Calculated properties

monoclinic Fe2(C2O4)(HPO4)2·4H2O in P2_1/c
functional: r²SCAN+U+rVV10
V/N: 9.4 Å³/atom
experiment: volume = 9.59 Å³/atom (120 K, diffraction)

monoclinic Ca2ZrSnN4 in P2/m, point defect Ca_i^{0}, 32-atom cell, from the pure elements
functional: GGA-PBEsol
ΔEf: 5.97 eV

monazite-type strontium chromate
functional: r²SCAN shifted to the HSE06 gap
refractive index along the b axis at 589 nm: 2.06
index of refraction at 589 nm along a principal axis tilted 20° from a: 2.08
n (λ = 589 nm, E at 60° to c): 2.15
experiment: refractive index = 2.01

tetragonal MoO2(001)/monoclinic ScTaO4(010)
functional: r²SCAN+rVV10
remark: this method failed a lab check: work of separation
W_sep: 2.75 J m-2